Computed values

AgFeSc3 (space group P21/m, No. 11) / r²SCAN / E_form: -0.08 eV/atom
oldhamite (CaS) / PBEsol / maximum phonon frequency at Γ with the non-analytical term correction: 344 1/cm / zone-center LO phonon frequency: 344 1/cm; vs observed: zone-centre LO phonon 342 cm⁻¹
Na2IrH7 (space group C2/c) / r²SCAN+rVV10 / area-normalized exfoliation energy: 9.5 meV Å⁻² / exfoliation energy E_exf: 22 meV atom⁻¹ / exfoliation energy without layer relaxation: 11.5 meV Å⁻² / interlayer binding energy for an energetically more favourable stacking: 31.7 meV Å⁻²
C2H4K2N2O5 (space group P21/c, No. 14) / r²SCAN+rVV10 / ratio of bulk modulus to shear modulus: 2.74 / longitudinal sound velocity: 4.24 km/s / transverse acoustic velocity: 2.10 km/s / mean acoustic wave velocity: 2.36 km/s / TD: 312 K / glass limit of κ_lat: 0.93 W/mK
PbSnV2O8 (space group C2/m) / r²SCAN / number of electrons in occupied 5p states per Sn atom: 0.8 / centre of gravity of the occupied Sn 5p states with respect to the top of the valence band: -4.33 eV / number of electrons in occupied 3d states per V atom: 2.9 / centre of gravity of the occupied V 3d states with respect to the top of the valence band: -3.12 eV / number of electrons in occupied 2p states per O atom: 4.8 / centre of gravity of the occupied O 2p states with respect to the top of the valence band: -2.25 eV
P2SiSr (space group I-42d, No. 122) / r²SCAN / maximum TSM electromechanical coupling k²: 21.2 % / maximum e31,f: 1.94 C m⁻² / max. energy harvesting FoM: 22.5 GPa
IrMgSc (space group I4mm, No. 107) / r²SCAN / density of states at the Fermi level with spin-orbit coupling: 0.08 per eV per atom / spin-orbit-corrected cohesive energy E_coh: 4.65 eV/atom
MnNb3Se6 (space group P6322, No. 182) / r²SCAN / logarithmic volume derivative of the magnetic moment: 0.32 / bulk modulus (K): 61.9 GPa
Ba2ScF8 (space group C2/m) / r²SCAN (remark: has imaginary modes; without LO-TO splitting) / maximum zone-center phonon frequency (no LO-TO splitting): 508 1/cm
MnN5Ti4 (space group I4/m, No. 87) / r²SCAN / incompressibility: 267 GPa
Ge2HoPd2 (space group I4/mmm, No. 139) / r²SCAN / incompressibility: 126 GPa
TiPtCu (space group I4mm) / r²SCAN / ħω_p: 3.78 eV / vF,rms: 4.04 ×10⁵ m/s / product of electrical resistivity ρ and carrier mean free path λ: 15.1 ×10⁻¹⁶ Ω m² / min. plasma freq.: 3.29 eV / plasma frequency along the direction where it is highest: 4.01 eV / electrical resistivity times electron mean free path (ρ·λ) for transport along the best axis: 13.7 ×10⁻¹⁶ Ω m²
C22H36F8I2N2O2 (space group P-1, No. 2) / r²SCAN+rVV10 shifted to the HSE06 gap / principal refractive index at 589 nm (26° from a): 1.58 / refractive index n for 589 nm light polarised at 5° to the c axis: 1.58 / refractive index at 589 nm for light polarized at 32° to b: 1.76
a-(TiO2)0.571(HfO2)0.286(La2O3)0.143 / r²SCAN+rVV10 (remark: a learned potential made the glass) / Cahill minimum lattice thermal conductivity at 300 K: 0.94 W/mK / Cahill-Pohl minimum thermal conductivity at high temperature: 1.1 W/mK / longitudinal sound speed cL: 5.12 km/s / shear wave velocity: 2.66 km/s
olivine-type Mn2Se4Sn, at 300 kelvin / r²SCAN+rVV10 / cubic-to-harmonic force ratio in percent at classical thermal displacements: 20 / four-phonon scattering as a percentage of all scattering of heat-carrying phonons: 10 / coherence contribution to lattice thermal conductivity in percent: 18
InLaTe3Zn (space group Cmcm, No. 63) / r²SCAN+rVV10 / volumetric mass density: 5.86 g cm⁻³
NaCdAs (space group P4/nmm) / r²SCAN / cell volume per atom: 23.6 Å³ per atom; vs observed: NaCdAs (Pnma): volume 22.71 Å³/atom (diffraction)
Sr2CuPd3P4 (space group P-4m2), -1.5% biaxial strain in the (001) plane / vdW-DF-C09 (remark: doubtful) / mean density of states in a window of roughly ±0.2 eV centred on EF: 0.331 states/eV per atom
Li2PbW2TeO12 (space group P2/c) / r²SCAN+U / energy relative to competing phases: 15 meV atom⁻¹
BiZn (space group P63/mmc, No. 194) / r²SCAN+rVV10 / average QTAIM charge of Zn: 0.09 e / average QTAIM charge of Bi: -0.09 e
GaNbO4 (space group C2/m, No. 12) / HSE06 / calculated bandgap energy: 5.12 eV
NbV3Mo2Si2 (space group Pmm2), +0.5% uniaxial strain along [010] / r²SCAN+SOC / mean density of states in a window of roughly ±0.2 eV centred on EF: 0.614 states/eV per atom
Cd2SnAs2 (space group P-3m1), (0001) surface / r²SCAN+rVV10 / E_vac − EF: 3.91 eV
Ca2PtRhSi2 (space group P21/m, No. 11), 2/2 superlattice / SG4 / mean density of states in a window of roughly ±0.4 eV centred on EF: 0.513 states/eV per atom